At the r2SCAN+U+rVV10 level, Br16 Ge5 Mn3 (space group Cm, No. 8) shows a total magnetic moment per atom of 0.21 μB/atom.
At the r2SCAN+rVV10 level, Br1 Cs2 Cu1 I3 (space group Immm, No. 71) shows a Fermi-level DOS including spin-orbit effects of 0.36 per eV per atom.
At the r2SCAN+rVV10 level, P63/mcm Ti5Si3(0001) on Pmn21 Cu3PSe4(010) shows a minimum atom–atom distance between film and substrate of 2.36 Å and a dipole potential step across the interface of -1.97 eV.
According to DFT (PBEsol), Cs2 I6 Po1 (space group I4/m, No. 87) (+3% biaxial strain parallel to (001)) has a volume of 45.6 Å³/atom. In the lab, unstrained Cs2 I6 Po1 (Fm-3m) shows a volume of 45.52 Å³/atom (diffraction).
According to DFT (r2SCAN), Pd8 Ru1 (space group I4/mmm, No. 139) has a Pd–Pd nearest-neighbor distance of 2.73 Å and a dNN(Ru–Pd) of 2.74 Å.
At the r2SCAN+rVV10 level, Ba1 Bi2 Mg2 (space group P-3m1, No. 164) shows a cv at 298 K of 0.199 kJ/(kg K).
According to DFT (r2SCAN), I1 Mo1 Na1 O6 (space group P21, No. 4) has an energy above hull (E_hull) of 9 meV per atom, an atomization energy per atom of 4.22 eV atom⁻¹, a density of 4.22 g/cm³ and a formation energy with SOC of -1.437 eV atom⁻¹.
According to DFT (r2SCAN), the (001) face of Hf1 Ni4 Sb4 Ti2 (space group I-42m, No. 121) (terminated by 2 Ni over Sb, from the bulk band edges) has a surface ionization potential (IP) of 4.47 eV.
At the a dielectric-dependent hybrid+SOC level, the β-(In0.125Ga0.875)2O3/β-Al0.75In0.25GaO3 heterojunction on a (001) β-Ga2O3 substrate shows an Ec(β-Al0.75In0.25GaO3) - Ec(β-(In0.125Ga0.875)2O3) of 0.598 eV, a calculated bandgap of β-(In0.125Ga0.875)2O3 of 4.863 eV and a calculated bandgap of β-Al0.75In0.25GaO3 of 5.496 eV.
At the hybrid DFT (HSE06) level, the H interstitial in Ag2 Ba1 Se4 Sn1 (space group I222, No. 23) (remark: further charges may be stable) shows a charge-state transition level (+1/-1) referenced to the VBM of 0.08 eV and a charge-state transition level (+1/-1) under the CBM of 0.78 eV.
According to r2SCAN+rVV10, BaAg2RuCl8 (space group P-1) has a ΔEf of -1.28 eV atom⁻¹.
According to DFT (r2SCAN), Mn1 Pd3 (space group P63/mmc, No. 194) (remark: metallic, and in good metals electrons carry most of the heat) has a Pugh ratio (K/G) of 3.53, a longitudinal sound velocity of 4.62 km/s, a transverse acoustic velocity of 2.09 km/s, a Debye velocity of 2.36 km/s, a Debye temperature of 286 K and a lower limit of lattice thermal conductivity of 0.81 W m⁻¹ K⁻¹.
At the DFT (r2SCAN) level, a PtGe contact to Ga2AsSb(001) shows a specific interfacial energy of 0.443 J m⁻².
At the DFT (r2SCAN) level, B1 Fe2 Ta1 (space group Cmcm, No. 63) shows an average Bader charge of Ta of 1.25 e, an average Bader charge of Fe of -0.13 e and an average Bader charge of B of -0.98 e.
At the DFT (r2SCAN) level, Al1 Au1 Rh2 (space group P4/mmm, No. 123) shows a DOS at EF of 0.67 per eV per atom.
At the DFT (r2SCAN) level, RbZnBe3F9 (space group P-6c2) shows an Eg (r2SCAN, no SOC) of 7.03 eV.